With r2SCAN, we obtain for ZnBe2S3 [Cmc21] a volume of 16.0 Å³ per atom.

With LDA, we obtain for half-Heusler yttrium platinum antimonide a volume of 22.6 Å³ per atom. Experiment gives YPtSb (F-43m) a volume of 23.05 Å³/atom (diffraction).

With SCAN, we obtain for cubic aluminum monophosphide a volume of 20.4 Å³ per atom.

Calculations on HgHCO3 [C2/m] with HSE06+D3 yield a volume of 14.0 Å³ per atom.